At the GFN1-xTB (tight binding) level, SbGa3P4 (space group No. 121) shows a volume of 23.8 Å³/atom.
At the diode avalanche simulation with ionisation coefficients from HSE06-matched PBE bands and PBE phonons level, 1.6 µm of Al2Ga2As3P, doped to 1e15 cm⁻³ shows a breakdown voltage of 68.9 V.
According to HSE06@PBE, GaAl2P2As (space group No. 8) (+3% biaxial strain in (001), no Poisson relaxation) has a calculated smallest direct gap of 1.924 eV.
According to r²SCAN+U, Ag2Ni2TiO5 (space group No. 6) has a magnetisation of 0.00 T and a lead of parallel spins over the best other order of -12 meV per magnetic atom.
According to PBE, MnPtSb (space group F-43m) has a largest atomic moment of 3.87 μB, a magnetisation of 0.78 T, a size of the spin polarisation at Fermi level of 63 % and a lead of parallel spins over the best other order of 140 meV per magnetic atom. Measurements on it find an ordered moment of 4.02 μB (for Mn, XMCD sum rules) and a saturation magnetisation of 0.691 T (bulk value, approximate).
At the r2SCAN level, Zr4Al3 (space group P6/mmm) shows a volume of 19.8 Å³/atom.
At the HSE06 level, K2BaAg2(CN)4 (space group No. 119) shows a calculated least direct gap of 1.01 eV.
According to r2SCAN, Li2BaGeO4 (space group No. 185) has a density of 4.47 g/cm³, an energy above competing phases of 12 meV/atom and a cohesive energy of 4.94 eV/atom.
At the r2SCAN level, VFeP (space group No. 62) shows a bulk modulus of 227 GPa.
At the PBEsol level, B2 MgAg (space group No. 221) (P = 5 GPa) shows a lattice constant a of 3.219 Å, a density of 6.582 g/cm³, a mean distance to the nearest neighbour of 2.787 Å, a shortest distance from Ag to its first shell of neighbours of 2.787 Å, a longest distance from Ag to its first shell of neighbours of 2.787 Å and a change in volume of -5.769 %. Experiment gives MgAg (beta', Pm-3m) at ambient pressure a density of 6.111 g/cm³ (single crystal, 77 K). Experiment gives MgAg (Pm-3m) at ambient pressure a = 3.302 Å (diffraction).
According to PBEsol, Li2PdSn2 (space group No. 164) (wavelength: 633, thickness: 10) has a least plasma energy over polarisations of 3.35 eV, a ratio of the second-greatest to the greatest of the three principal plasma energies of 1, a reflectance at 633 nm of 58 %, a plasmonic quality −ε1/ε2 at 633 nm of 0.76, a lightness L* of 73 and a redness a* of 9.
At the time-dependent LDA level, MoAl3B8 (space group Fmmm) shows a main peak of electron energy loss by TDDFT of 22.9 eV.
According to SCAN, MoReP2 (space group No. 164) has a calculated band gap of 0.00 eV.
According to r²SCAN+rVV10, Ag2CuSbS3 (space group No. 9) has a calculated least direct gap of 1.29 eV.
According to r2SCAN, CoAu2Ga6 (space group No. 139) has a density of 9.27 g/cm³, an energy above competing phases of 31 meV/atom, a cohesive energy of 3.36 eV/atom and a states at Fermi level of 0.41 per eV per atom.
At the r2SCAN level, ZrTiIn2 (space group P4/mmm) shows a shear modulus of 56 GPa and a Young's modulus of 140 GPa.